With PBEsol, we obtain for MgGa2Se4 (space group Fd-3m) a Voigt–Reuss–Hill shear modulus of 20.56 GPa, an aggregate Young's modulus Y (VRH) of 55.64 GPa, a C11 of 73.59 GPa, a C12 of 57.99 GPa and a C44 of 38.41 GPa. Calculations on BeGeN₂ (space group I4̄2d, No. 122) with r2SCAN yield an electron density-of-states effective mass of 0.65 m_e, a 300 K effective density of conduction-band states N_C of 1.3e+19 cm^-3, an energy separation to the next conduction band of 0.00 eV, a hole mass of 0.85 m_e, a density of states effective mass of holes of 2.3 m_e and an effective valence band density of states (300 K) of 8.5e+19 cm^-3. With r2SCAN + SOC, we obtain for positive charge carriers (holes) in Ag₂HgSnSe₄ (space group Pmn2₁, No. 31) (remark: The undoped crystal's own electrons and holes change the coefficient by 10 μV/K or more up to 10¹⁹ per cm³ at 300 K, up to 10²⁰ at 600 K and up to 10²⁰ at 900 K, and the second set's often at heavier doping and lower temperature too. Those values, of which some even have their sign reversed, hang on the gap, and on giving electrons and holes the same relaxation time. r2SCAN usually makes a gap too narrow. HSE06 gives these bands a gap of 0.41 eV) a peak τ-scaled power factor σS²/τ at 300 K of 5.2 ×10¹⁰ W/(m K² s), a peak τ-scaled power factor σS²/τ at 600 K of 19 ×10¹⁰ W/(m K² s) and a peak τ-scaled power factor σS²/τ at 900 K of 33 ×10¹⁰ W/(m K² s). With r2SCAN, we obtain for Ta2Ni3Ga (space group P63/mmc) an enthalpy of formation of -0.33 eV per atom. With r2SCAN, we obtain for Ag₂ZnSiO₄ (space group I4̄, No. 82) an average net Bader charge per Ag atom of 0.64 e, an average net Bader charge per Zn atom of 1.35 e, an average net Bader charge per Si atom of 3.30 e and an average net Bader charge per O atom of -1.48 e. With r2SCAN+rVV10, we obtain for BaZn₂SnBi (space group P4/nmm, No. 129) a volume-specific absorption cross-section σ_abs/V of a small sphere in H₂O (400–700 nm) of 12 μm²/μm³ and a volume-specific absorption cross-section σ_abs/V of a small sphere in H₂O (700–1350 nm) of 5.0 μm²/μm³. Calculations on LaY₂Fe₉ (space group R3̄m, No. 166) with r2SCAN yield an enthalpy of formation of 0.08 eV per atom. Calculations on Sc₄RhPd₂In (space group R3̄m, No. 166) with r2SCAN yield a reflectivity for light of wavelength 450 nm of 33 %, a reflectivity for light of wavelength 550 nm of 39 %, a reflectivity for light of wavelength 633 nm of 46 % and a reflectivity for light of wavelength 650 nm of 48 %. Calculations on Sr3Ce2ZrAs6 (space group C2/m) with r2SCAN+rVV10 yield an atomic volume of 27.1 Å^3/atom. With r2SCAN, we obtain for a single silicon impurity atom in V₃Au₂ (space group I4/mmm, No. 139) (remark: it replaces V; with a chemical potential of -0.09 eV for the replaced atom) a heat of solution ΔH_sol from the pure element of -0.78 eV. Calculations on TaIr₇ (space group Fm3̄m, No. 225) (calculated at 300 K) with r2SCAN yield a frequency ω at which the normalized cumulative κ_L reaches 50% of 108 cm-1 and a frequency ω at which the normalized cumulative κ_L reaches 90% of 145 cm-1. Calculations on TmPtSb (space group F-43m) (at 600 K) with r2SCAN yield a median heat-carrier MFP of 15 nm, a median v_g of heat-carrying phonons of 1.8 km/s and a median τ_ph (heat carriers) of 7.6 ps. With r2SCAN+rVV10, we obtain for C₁₃H₁₄N₂O₃ (space group P1̄, No. 2) a ΔE_hull of 220 meV per atom, a cohesive energy of 4.92 eV per atom and a ρ of 1.43 g cm⁻³. Calculations on nitrogen replacing selenium in ordered Sr₀.₅Ca₀.₅Se (space group P4/nmm, No. 129) (2c position, (x, y, z) = (0.25, 0.25, 0.87), growth chemical potentials minimizing the defect's E_form) with r2SCAN+rVV10 with HSE06 band edges (remark: further charges may be stable) yield a defect formation energy of the +2 charge state for E_F at the valence band edge of 1.54 eV, a defect formation energy of the +1 charge state for E_F at the valence band edge of 1.87 eV, a defect formation energy of the 0 charge state for E_F at the valence band edge of 2.07 eV and a defect formation energy of the -1 charge state for E_F at the valence band edge of 3.33 eV. Calculations on Sr2MoO5 (space group C2/m) with HSE06 yield a calculated direct gap E_g^dir of 3.71 eV and a calculated band gap in the presence of spin-orbit coupling of 3.71 eV. With HSE06 + SOC, we obtain for n-type conduction in CaZn(SO₄)₂ (space group C2/m, No. 12) a S at carrier concentration 1e+18 cm⁻³ and T = 900 K of -556 uV/K, a S at carrier concentration 1e+19 cm⁻³ and T = 900 K of -359 uV/K and a S at carrier concentration 1e+20 cm⁻³ and T = 900 K of -174 uV/K. With SOGGA, we obtain for neutral interstitial barium in Ba₂Zn₃Ga₄Sn (space group P4̄m2, No. 115) (30-atom supercell) a near-Fermi-level density of states (DOS, window half-width ≈ 0.4 eV) of 0.316 states/eV per atom. Calculations on SrMg2Cu2Ge2 (space group R-3m) with r2SCAN yield an electron-phonon coupling strength of 0.23, a partial λ of the lowest three phonon branches relative to λ_tot of 22 %, a superconducting transition temperature of 0.00 K, an anisotropic superconducting transition temperature of 0.00 K, an electronic specific heat coefficient γ including electron-phonon enhancement of 4.4 mJ/(K² mol of formula units) and a spin-summed density of states at the Fermi energy of 0.22 per eV per atom. With HSE12, we obtain for germanium ditelluride (space group P2₁/c, No. 14) a calculated E_g^dir of 1.173 eV. Calculations on LiAgPbBr₄ (space group Imma, No. 74) with r2SCAN+rVV10 shifted to the HSE06 gap yield a static refractive index n(0) of 2.07, a high-frequency relative permittivity of 4.27, a refractive index at 589 nm of 2.15, a static electronic birefringence of 0.052, a Δn(589 nm) of 0.057 and an Abbe no. of 18. Calculations on Ag2Pt(NH3)4(C2O4)2 (space group P21/c) with r2SCAN+rVV10 yield an atomic volume of 9.8 Å^3/atom. Experiment gives it a volume of 10.39 Å³/atom (120 K, diffraction). With r2SCAN, we obtain for Sc₄Au₃Ge (space group R3̄m, No. 166) a partial DOS of Sc 3d states at E_F per eV and Sc atom of 0.66, a partial DOS of Au 5d states at E_F per eV and Au atom of 0.074, a partial DOS of Ge 4s states at E_F per eV and Ge atom of 0.015 and a partial DOS of Ge 4p states at E_F per eV and Ge atom of 0.23. Calculations on Sc₂MgPt₄Ga (space group P4/mmm, No. 123) with r2SCAN yield a ρλ along the worst axis of 69.3 ×10⁻¹⁶ Ω m². With r2SCAN+rVV10, we obtain for Cs₂Ce₂US₆ (space group C2/m, No. 12) an electron density-of-states effective mass of 12 m_e, a 300 K effective density of conduction-band states N_C of 1e+21 cm^-3, a separation between the lowest conduction band and the next one of the same spin of 0.18 eV, an energy separation to the opposite-spin conduction band minimum of 0.77 eV, a hole mass of 45 m_e and a density of states effective mass of holes of 12 m_e.